compound	space group	case	method	result	observed
face-centered cubic metallic silver (Ag)	-	-	DFT-PBEsol	mean coefficient of linear thermal expansion at room temperature 16.82 ppm/°C; overall Grueneisen parameter (T = 300 K) 2.449; C_p(300 K) 25.34 J/(mol K); standard entropy at 298.15 K 41.30 J/(mol K)	linear thermal expansion coefficient 19.7 10⁻⁶/K, Grüneisen parameter 2.4 (close-packed), heat capacity 25.2 J/(mol K) (fcc, 293 K), standard entropy 42.6 J/(mol K) (fcc, 298 K)
fcc palladium (Pd)	-	-	DFT-PBEsol	mean coefficient of linear thermal expansion at room temperature 10.28 ppm/°C; overall Grueneisen parameter (T = 300 K) 2.211; C_p(300 K) 25.60 J/(mol K); standard entropy at 298.15 K 35.89 J/(mol K)	linear thermal expansion coefficient 11.76 10⁻⁶/K (313 K, forged), Grüneisen parameter 2.23 (fcc, 298 K, from expansion, compressibility and heat capacity), heat capacity 26.3 J/(mol K) (fcc), standard entropy 37.823 J/(mol K) (fcc, 298 K)
Cd1 Y1	Pm3̄m, no. 221	-	PET-OMAD-S (machine-learned potential)	mean coefficient of linear thermal expansion at room temperature 14.66 ppm/°C; overall Grueneisen parameter (T = 300 K) 1.573; C_p(300 K) 49.90 J/(mol K); standard entropy at 298.15 K 91.12 J/(mol K)	-
BaHg	Pm-3m	-	PET-OMAD-S (machine-learned potential)	mean coefficient of linear thermal expansion at room temperature 24.36 ppm/°C; overall Grueneisen parameter (T = 300 K) 1.625; C_p(300 K) 51.32 J/(mol K); standard entropy at 298.15 K 118.82 J/(mol K)	-
rock-salt rubidium chloride (RbCl)	Fm3̄m, no. 225	-	DFT-PBE	mean coefficient of linear thermal expansion at room temperature 41.78 ppm/°C; overall Grueneisen parameter (T = 300 K) 1.645; C_p(300 K) 52.16 J/(mol K); standard entropy at 298.15 K 98.38 J/(mol K)	linear thermal expansion coefficient 36 10⁻⁶/K (293 K), Grüneisen parameter 0 (NaCl structure, low-temperature limit (T to 0 K)), heat capacity 52.3 J/(mol K) (298.15 K), standard entropy 95.9 J/(mol K) (298.15 K, evaluated compilation)
Re1 W1	Pm3̄m, no. 221	-	DFT-PBEsol	mean coefficient of linear thermal expansion at room temperature 6.088 ppm/°C; overall Grueneisen parameter (T = 300 K) 2.420; C_p(300 K) 49.96 J/(mol K); standard entropy at 298.15 K 77.72 J/(mol K)	-
Ca2 Mo1 O8 W1	I4̄, no. 82	-	PET-OMAD-S (machine-learned potential)	mean coefficient of linear thermal expansion at room temperature 13.15 ppm/°C; overall Grueneisen parameter (T = 300 K) 1.298; C_p(300 K) 231.6 J/(mol K); standard entropy at 298.15 K 256.0 J/(mol K)	-
L12 PdAu₃	Pm3̄m, no. 221	-	DFT-PBEsol	mean coefficient of linear thermal expansion at room temperature 12.68 ppm/°C; overall Grueneisen parameter (T = 300 K) 2.780; C_p(300 K) 101.36 J/(mol K); standard entropy at 298.15 K 173.16 J/(mol K)	-
zinc-blende indium monophosphide (InP)	F4̄3m, no. 216	-	PET-OMAD-S (machine-learned potential)	mean coefficient of linear thermal expansion at room temperature 3.836 ppm/°C; overall Grueneisen parameter (T = 300 K) 0.498; C_p(300 K) 45.28 J/(mol K); standard entropy at 298.15 K 64.36 J/(mol K)	linear thermal expansion coefficient 4.75 10⁻⁶/K (cubic, single crystal, 300 K), Grüneisen parameter 0.6 (high-temperature value, thermal expansion), heat capacity 46.94 J/(mol K) (300 K, handbook value), standard entropy 59.8 J/(mol K) (298 K)
rock-salt CaO	Fm-3m	at 12 GPa	PET-OMAD-S (machine-learned potential)	mean coefficient of linear thermal expansion at room temperature 7.627 ppm/°C; overall Grueneisen parameter (T = 300 K) 1.334; C_p(300 K) 40.96 J/(mol K); standard entropy at 298.15 K 36.06 J/(mol K)	CaO (Fm-3m) at ambient pressure: linear thermal expansion coefficient 13.1 10⁻⁶/K, Grüneisen parameter 1.27, heat capacity 42.8 J/(mol K); CaO (rock-salt, Fm-3m) at ambient pressure: standard entropy 40 J/(mol K) (298 K)
InBP2	P-4m2	-	PET-OMAD-S (machine-learned potential)	mean coefficient of linear thermal expansion at room temperature 3.608 ppm/°C; overall Grueneisen parameter (T = 300 K) 0.565; C_p(300 K) 80.12 J/(mol K); standard entropy at 298.15 K 88.00 J/(mol K)	-
Sb4 Sc1 Y3	Pm3̄m, no. 221	-	PET-OMAD-S (machine-learned potential)	mean coefficient of linear thermal expansion at room temperature 10.86 ppm/°C; overall Grueneisen parameter (T = 300 K) 1.395; C_p(300 K) 195.44 J/(mol K); standard entropy at 298.15 K 313.76 J/(mol K)	-
B2 cobalt monoaluminide (CoAl)	Pm3̄m, no. 221	-	DFT-PBEsol	mean coefficient of linear thermal expansion at room temperature 9.191 ppm/°C; overall Grueneisen parameter (T = 300 K) 1.675; C_p(300 K) 43.92 J/(mol K); standard entropy at 298.15 K 42.66 J/(mol K)	standard entropy 54.4 J/(mol K) (cubic, 298 K)
WC-type molybdenum monophosphide (MoP)	-	-	DFT-PBEsol	mean coefficient of linear thermal expansion at room temperature 5.180 ppm/°C; linear thermal expansion coefficient perpendicular to the c axis at room temperature 5.303 ppm/°C; α_c at room temperature 4.935 ppm/°C; overall Grueneisen parameter (T = 300 K) 1.456; C_p(300 K) 42.74 J/(mol K); standard entropy at 298.15 K 40.98 J/(mol K)	-
Hf1 O8 Si2 Zr1	I4̄m2, no. 119	-	DFT-PBEsol	mean coefficient of linear thermal expansion at room temperature 2.753 ppm/°C; overall Grueneisen parameter (T = 300 K) 0.722; C_p(300 K) 202.0 J/(mol K); standard entropy at 298.15 K 177.6 J/(mol K)	-
rock-salt barium monosulfide (BaS)	Fm3̄m, no. 225	-	PET-OMAD-S (machine-learned potential)	mean coefficient of linear thermal expansion at room temperature 13.18 ppm/°C; overall Grueneisen parameter (T = 300 K) 1.392; C_p(300 K) 48.96 J/(mol K); standard entropy at 298.15 K 80.84 J/(mol K)	linear thermal expansion coefficient 12 10⁻⁶/K (cubic, 298 to 1273 K), heat capacity 49.4 J/(mol K) (298.15 K, evaluated compilation), standard entropy 78.4 J/(mol K) (298.15 K, low-temperature calorimetry)
Ga1 Ru1	R3̄m, no. 166	-	DFT-PBEsol	mean coefficient of linear thermal expansion at room temperature 10.17 ppm/°C; overall Grueneisen parameter (T = 300 K) 2.342; C_p(300 K) 49.20 J/(mol K); standard entropy at 298.15 K 66.34 J/(mol K)	-
defect chalcopyrite zinc indium selenide (ZnIn2Se4)	-	-	PET-OMAD-S (machine-learned potential)	mean coefficient of linear thermal expansion at room temperature 6.793 ppm/°C; overall Grueneisen parameter (T = 300 K) 0.450; C_p(300 K) 167.72 J/(mol K); standard entropy at 298.15 K 281.19 J/(mol K)	-
Cd3 Te4 Zn1	P4̄3m, no. 215	-	PET-OMAD-S (machine-learned potential)	mean coefficient of linear thermal expansion at room temperature 9.107 ppm/°C; overall Grueneisen parameter (T = 300 K) 0.932; C_p(300 K) 195.68 J/(mol K); standard entropy at 298.15 K 364.16 J/(mol K)	-
zinc-blende AlAs	F-43m	-	DFT-PBEsol	mean coefficient of linear thermal expansion at room temperature 3.894 ppm/°C; overall Grueneisen parameter (T = 300 K) 0.529; C_p(300 K) 44.22 J/(mol K); standard entropy at 298.15 K 55.32 J/(mol K)	linear thermal expansion coefficient 5.2 10⁻⁶/K (300 K), Grüneisen parameter 0.66 (high-temperature value, thermal expansion), heat capacity 45.8 J/(mol K) (zincblende, single crystal), standard entropy 60.2 J/(mol K) (cubic, 298 K)
bct indium metal (In)	-	pressure: 2 GPa	PET-OMAD-S (machine-learned potential)	mean coefficient of linear thermal expansion at room temperature 10.93 ppm/°C; overall Grueneisen parameter (T = 300 K) 1.034; C_p(300 K) 24.90 J/(mol K); standard entropy at 298.15 K 53.22 J/(mol K)	In (I4/mmm) at ambient pressure: linear thermal expansion coefficient 32.9 10⁻⁶/K (294 K), Grüneisen parameter 2.42 (adiabatic decompression); In (body-centred tetragonal, I4/mmm) at ambient pressure: heat capacity 27.4 J/(mol K) (293 K); In (face-centred tetragonal, I4/mmm) at ambient pressure: standard entropy 57.65 J/(mol K) (298 K)
rock-salt LaP	Fm-3m	-	DFT-PBEsol	mean coefficient of linear thermal expansion at room temperature 9.125 ppm/°C; overall Grueneisen parameter (T = 300 K) 1.456; C_p(300 K) 47.80 J/(mol K); standard entropy at 298.15 K 66.48 J/(mol K)	heat capacity 44.36 J/(mol K) (single crystal, 300 K, relaxation calorimetry)
rock-salt strontium monotelluride (SrTe)	Fm3̄m, no. 225	-	DFT-PBEsol	mean coefficient of linear thermal expansion at room temperature 15.28 ppm/°C; overall Grueneisen parameter (T = 300 K) 1.454; C_p(300 K) 49.90 J/(mol K); standard entropy at 298.15 K 91.56 J/(mol K)	-
O8 Sn3 W1	Immm, no. 71	-	PET-OMAD-S (machine-learned potential)	mean coefficient of linear thermal expansion at room temperature 13.16 ppm/°C; overall Grueneisen parameter (T = 300 K) 2.033; C_p(300 K) 247.2 J/(mol K); standard entropy at 298.15 K 252.2 J/(mol K)	-